Calculated properties

BaSe<sub>3</sub> (barium triselenide) (space group P-42<sub>1</sub>m) by PBEsol => softest optical mode frequency at q = 0 (negative if unstable) 59.39 cm-1, mean κ<sub>lat</sub> (T = 300 K) 1.113 W/(m K), κ<sub>ph</sub>(300 K) perpendicular to the c axis 1.114 W/(m K), c-axis lattice thermal conductivity at 300 K 1.111 W/(m K), mean κ<sub>lat</sub> of the monoisotopic crystal at T = 300 K 1.120 W/(m K); vs experimental value: thermal conductivity = 1.07 W/(m K) (polycrystal, 295 K, total thermal conductivity of a semiconductor)
TiCuB (titanium copper boride) (space group Cmcm), -0.75% biaxial strain in the (001) plane by r2SCAN => softest optical mode frequency at q = 0 (negative if unstable) 187.3 cm-1
NiSiO<sub>3</sub> (nickel metasilicate) (space group R-3), -0.75% uniaxial strain along [0001] by r2SCAN => softest optical mode frequency at q = 0 (negative if unstable) 209.2 cm-1
Sr<sub>2</sub>PtSe (strontium platinum selenide) (space group R-3m) by r2SCAN => softest optical mode frequency at q = 0 (negative if unstable) 79.62 cm-1, mean κ<sub>lat</sub> (T = 300 K) 2.920 W/(m K), κ<sub>ph</sub>(300 K) perpendicular to the c axis 2.902 W/(m K), c-axis lattice thermal conductivity at 300 K 2.955 W/(m K), mean κ<sub>lat</sub> of the monoisotopic crystal at T = 300 K 2.942 W/(m K)